When ZnIn5S8 [F-43m] is calculated with DFT-r2SCAN, the resistivity ρ at 300 K is 72 micro-ohm cm.
When ordered Mg0.5Cd0.5 [P4/mmm] (fixed PdCd cell) is calculated with DFT-r2SCAN, the resistivity ρ at 300 K is 3 micro-ohm cm.
When NbW3C3N [Pmm2] is calculated with DFT-r2SCAN, the resistivity ρ at 300 K is 17 micro-ohm cm.
We ran DFT-r2SCAN on Hf3TiB2C3 [P3m1] and found that its resistivity ρ at 300 K is 21 micro-ohm cm.
When Zr2AlIn [Pmmm] is calculated with DFT-r2SCAN, the resistivity ρ at 300 K is 21 micro-ohm cm.
When NbB2 [I4_1/amd] is calculated with DFT-r2SCAN, the resistivity ρ at 300 K is 9 micro-ohm cm. Experimentally, NbB2 (P6/mmm) has a resistivity of 12 μΩ cm (293 K).
We ran DFT-r2SCAN on LiRh2Ge [Fm-3m] (fixed LiCu2Ge cell) and found that its resistivity ρ at 300 K is 3 micro-ohm cm.
We ran PBEsol + spin-orbit coupling on CaBi2 [Cmcm] and found that its resistivity ρ at 300 K is 57 micro-ohm cm. Measurements on it find a resistivity of 47.34 μΩ cm (single crystal, 300 K, PPMS).
When CaAuZn2Ge [I4mm] is calculated with DFT-r2SCAN, the resistivity ρ at 300 K is 13 micro-ohm cm.
When Mo4V2C3 [P31m] is calculated with DFT-PBEsol, the resistivity ρ at 300 K is 12 micro-ohm cm.
When V3Ni [Pm-3n] is calculated with DFT-PBEsol, the resistivity ρ at 300 K is 112 micro-ohm cm.
When HfZr2Cu [P4/mmm] is calculated with DFT-PBEsol, the resistivity ρ at 300 K is 36 micro-ohm cm.
We ran DFT-r2SCAN on ScTiN [P-6m2] and found that its resistivity ρ at 300 K is 32 micro-ohm cm.
When Ti2VSi6 [C222] is calculated with DFT-r2SCAN, the resistivity ρ at 300 K is 14 micro-ohm cm.
We ran DFT-r2SCAN on Y3PtAl3Si2 [P-62m] and found that its resistivity ρ at 300 K is 62 micro-ohm cm.
When TaIr [Cmcm] is calculated with DFT-r2SCAN, the resistivity ρ at 300 K is 33 micro-ohm cm.
We ran DFT-r2SCAN on TaRh3 [P6_3/mmc] and found that its resistivity ρ at 300 K is 11 micro-ohm cm.
We ran DFT-r2SCAN on DyIr2Si2 [P4/nmm] and found that its resistivity ρ at 300 K is 42 micro-ohm cm.
When ThCr2Si2-type BaRh2As2 [I4/mmm] is calculated with DFT-PBEsol, the resistivity ρ at 300 K is 35 micro-ohm cm.